r2SCAN predicts that Ba2MgB2O6 (No. 166) has a volume of 12.4 Å^3/atom. Measurements on Ba2MgB2O6 (R-3m) find a volume of 12.38 Å³/atom (diffraction).
SevenNet-0 (machine-learned potential) gives Zr2N2Se (P63/mmc) (at 12 GPa) a min. optical phonon freq. at Γ (imag. as negative) of 64.07 cm^-1.
r2SCAN predicts that SmCoGe (No. 129) (remark: 4f moments left out) has a magnetic moment per atom of 0.00 μ_B/atom.
r2SCAN predicts that LaNi2Ir (No. 166) has a ΔHf of -0.41 eV/atom.
r2SCAN+rVV10 gives ordered ZrPtSe3.5Te0.5 (No. 156) a ΔHf of -0.99 eV/atom.
r2SCAN predicts that La2RhIrGe4 (Amm2) has an elastic stiffness constant C44 of 48.7 GPa, an elastic stiffness constant C55 of 49.0 GPa and an elastic stiffness constant C66 of 29.1 GPa.
r2SCAN+rVV10 gives WRh3 (No. 139) a density of electronic states g(E) within roughly 0.2 eV on either side of the Fermi level of 0.653 states/eV per atom and an energy relative to the P63/mmc phase of 43.42 meV/atom.
r2SCAN gives YSc2In3N6 (P4/mmm) an a-axis lattice constant of 3.303 Å and a c lattice constant of 13.87 Å.
HSE06 gives NaSr2TeO6 (No. 14) a calculated Eg of 0.78 eV.
r2SCAN and r2SCAN+rVV10 gives Ag2SiTe2Se (No. 36) a maximum polar-mode LO frequency ωLO of 392 cm^-1.
r2SCAN gives Ba2MgReN4 (P21/m) (at 300 K) (remark: metallic, and in good metals electrons carry most of the heat; the lattice part leaves out scattering by electrons, so may be too high) an a-axis lattice thermal conductivity of 4.1 W/m·K, a lattice thermal conductivity along the b axis of 5.5 W/m·K and a phonon thermal conductivity parallel to c of 4.6 W/m·K.
r2SCAN predicts that FeNiP (No. 129) has a mean Fe Bader volume of 9.4 Å3, a mean Ni Bader volume of 10.7 Å3 and a mean P Bader volume of 14.0 Å3.
DD-RSH-CAM predicts that the O_i defect in Lu2SiO5 (No. 14) (remark: further charges may be stable) has a (2−/0) CTL above the VBM of 3.81 eV and a (2−/0) CTL below the CBM of 4.19 eV.
r2SCAN+rVV10 predicts that C65Si35 glass (density 2.462 g/cm³) (remark: a learned potential made the glass; this method failed its lab check; its conductivities tend to be low) has an Allen–Feldman thermal conductivity κAF at T = 600 K of 1.22 W/m·K.
r2SCAN predicts that Hf5Sb9 (P4/n) has a mean Hf Bader volume of 15.7 Å3 and a mean Sb Bader volume of 28.8 Å3.
r2SCAN+rVV10 predicts that Sn and Sr on each other's sites in Sr2SnS4 (No. 40) (charge: 0) has a close anti-site pair energy of 2.30 eV.
r2SCAN predicts that VCr2Co5 (No. 139) has a plasma frequency ωp of 2.70 eV, an RMS Fermi velocity of 2.40 ×10⁵ m/s, a figure of merit ρ0λ of 17.5 ×10⁻¹⁶ Ω m², a minimum plasma frequency of 1.10 eV, a largest principal plasma frequency of 3.21 eV and a resistivity scaling figure of merit ρλ for the best axis of 12.6 ×10⁻¹⁶ Ω m².
PBEsol predicts that ordered InP0.25As0.75 (No. 156) (remark: doubtful) has a κph ∥ c at 300 K of 19.72 W/m·K.
r2SCAN+U predicts that MgCrF6 (No. 148) has a ΔHf of -3.11 eV/atom.
r2SCAN gives V2CoPt2 (C2/m) a nearest-neighbour V–Pt distance of 2.59 Å and a nearest-neighbour V–Co distance of 2.61 Å.
GLLB-SC gives ordered Zn1.5Cd0.5GaNO2 (No. 1) (+1.5% uniaxial deformation along [100]) an electron effective mass of 0.19 m_e.
r2SCAN predicts that USnN (No. 129) has an ε2^inter(0.5 eV) of 39, an ε2^inter(0.75 eV) of 30, an ε2^inter(1 eV) of 23, an ε2^inter(1.25 eV) of 26, an ε2^inter(1.5 eV) of 23 and an ε2^inter(2 eV) of 17.
HSE06 + spin-orbit coupling gives the interface of gallium arsenide with InAlP (In content 25%) on GaAs(001) a ΔEc (In0.25Al0.75P relative to GaAs) of -0.0796 eV, a ΔEv (GaAs relative to In0.25Al0.75P) of 0.824 eV, a calculated band gap of GaAs of 1.30 eV and a calculated band gap of In0.25Al0.75P of 2.05 eV.
r2SCAN gives the (110) facet of kesterite Cu2BeSnSe4 (outermost layer a half layer of Se, subsurface Se and CuSn, from the bulk band edges) a CBM depth below vacuum of 4.72 eV.
HSE06 predicts that the C_O-Hf_In associate in bixbyite In2O3 (No. 206) (remark: the host may rearrange around C_O–Hf_In(+5); C_O–Hf_In(+5) may not be converged; C_O–Hf_In(+2) has rearranged away from the named sites) has a (2+/5+) CTL above the VBM of 1.96 eV and a (2+/5+) CTL below the CBM of 0.65 eV.
r2SCAN gives Tl2PdHgCl6 (No. 12) a smallest first-neighbour distance of mercury of 2.318 Å and a maximum first-shell bond length around mercury of 2.318 Å.
r2SCAN gives LuRhSn (No. 189) a L* value of 74, a CIE 1976 a* coordinate of -4, a CIE 1976 b* coordinate of -1 and a metric chroma C*ab of 4.
r2SCAN + spin-orbit coupling predicts that CoCrS2 (No. 115) has a magnetic anisotropy energy density of -0.58 MJ/m³ and a magnetocrystalline anisotropy energy of -0.13 meV per magnetic atom.
r2SCAN+rVV10 predicts that C38H16Cl8O4S4 (No. 2) has a hull distance of 298 meV/atom, a cohesive energy per atom of 5.26 eV/atom and a volumetric mass density of 1.80 g/cc.
r2SCAN gives La2Ni5Si4 (Fmmm) a mean La Bader volume of 20.9 Å3, a mean Ni Bader volume of 14.6 Å3 and a mean Si Bader volume of 14.9 Å3.
r2SCAN gives Mg3Zr2Ga3 (Pmmm) (remark: metallic, and in good metals electrons carry most of the heat) a K/μ of 1.37, a longitudinal sound velocity of 5.64 km/s, a sound velocity vT (shear mode) of 3.43 km/s, a mean acoustic wave velocity of 3.79 km/s, a Debye characteristic temperature of 426 K and a κ_min of 0.99 W/m·K.
HISS predicts that the (110) facet of CsInBr3 (No. 225) (8.0 Å thick film) has a VBM depth below vacuum of 6.53 eV.